DFT results

With r2SCAN, harmonic, we obtain for Al2 Li2 O16 Te1 W3 in P2 an upper edge divided by lower edge of the lowest-frequency gap in the r2SCAN phonon spectrum (set to 1 without a gap) of 1, a phonon zero-point energy computed with the r2SCAN functional of 80.1 meV/atom and a S_vib(298 K, r2SCAN) of 367 J/(mol K). With PBEsol+DMFT, we obtain for WCo5 in Cmmm a Sommerfeld coefficient γ of 34.650 mJ/(mol K²). With r²SCAN, we obtain for La6Ni2Ga in Immm an E above hull of 15 meV/atom, a crystal binding energy relative to isolated atoms of 4.26 eV/atom, a DOS at E_F of 0.77 per eV per atom, a Sommerfeld constant without mass enhancement of 16.20 mJ/(mol K²) and a density of 6.56 g/cm³. Calculations on Cs2 Np2 Te6 U1 in C2/m with r2SCAN+rVV10 yield a crystal binding energy relative to isolated atoms of 4.26 eV/atom, a DOS at E_F of 0.07 per eV per atom, a Sommerfeld constant without mass enhancement of 2.0 mJ/(mol K²), a density of 6.07 g/cm³ and an energy of formation including the spin-orbit interaction of -1.276 eV/atom. With r²SCAN, we obtain for Cu2 S4 Si1 Sr1 in I-42m a heat capacity at constant volume (50 K) of 60.8 J/(mol K), a heat capacity at constant volume (100 K) of 112.8 J/(mol K), a heat capacity at constant volume (200 K) of 160.0 J/(mol K), a heat capacity at constant volume (298 K) of 178.4 J/(mol K), a heat capacity at constant volume (600 K) of 193.6 J/(mol K) and a heat capacity at constant volume (1000 K) of 197.6 J/(mol K). With PET-OMat, harmonic, at constant volume, on a structure that the potential relaxed and DFT didn't, we obtain for Ni1 O5 Sr1 Y2 in P2_1/c a harmonic vibrational heat capacity at T = 298 K using a machine-learning force field (MLFF) of 188.1 J/(mol K). With r²SCAN, we obtain for O12 P3 Zr2 in Pbcn an E above hull of 62 meV/atom, a crystal binding energy relative to isolated atoms of 6.07 eV/atom, a DOS at E_F of 0.44 per eV per atom, a Sommerfeld constant without mass enhancement of 17.5 mJ/(mol K²) and a density of 3.03 g/cm³. Calculations on Al3 Hf5 in P6_3/mcm with r²SCAN yield an E above hull of 49 meV/atom, a crystal binding energy relative to isolated atoms of 5.66 eV/atom, a DOS at E_F of 0.80 per eV per atom, a Sommerfeld constant without mass enhancement of 15.04 mJ/(mol K²), a density of 10.04 g/cm³ and an energy of formation including the spin-orbit interaction of -0.344 eV/atom. With r²SCAN, we obtain for Ba1 Ni1 Sr3 in Pm-3m an E above hull of 77 meV/atom, a crystal binding energy relative to isolated atoms of 2.36 eV/atom, a DOS at E_F of 0.69 per eV per atom, a Sommerfeld constant without mass enhancement of 8.15 mJ/(mol K²) and a density of 3.37 g/cm³. Calculations on NbSi in Pm-3m with PBEsol+DMFT yield a Sommerfeld coefficient γ of 3.716 mJ/(mol K²). With r2SCAN+U, quasi-harmonic to first order, at constant pressure, with the electrons' part, if any, we obtain for Mn7 O12 Si1 in I4_1/acd a heat capacity at constant pressure at room temperature (r2SCAN+U) of 376 J/(mol K). Measurements on Mn7 O12 Si1 (I41/acd) find a heat capacity of 380.2 J/(mol K) (braunite, powder, 298 K, adiabatic calorimetry). With PBEsol+DMFT, we obtain for the Co5 Ge3(10-11) surface in P6_3/mcm (3.7 Å slab) a Sommerfeld coefficient γ of 124.72 mJ/(mol K²).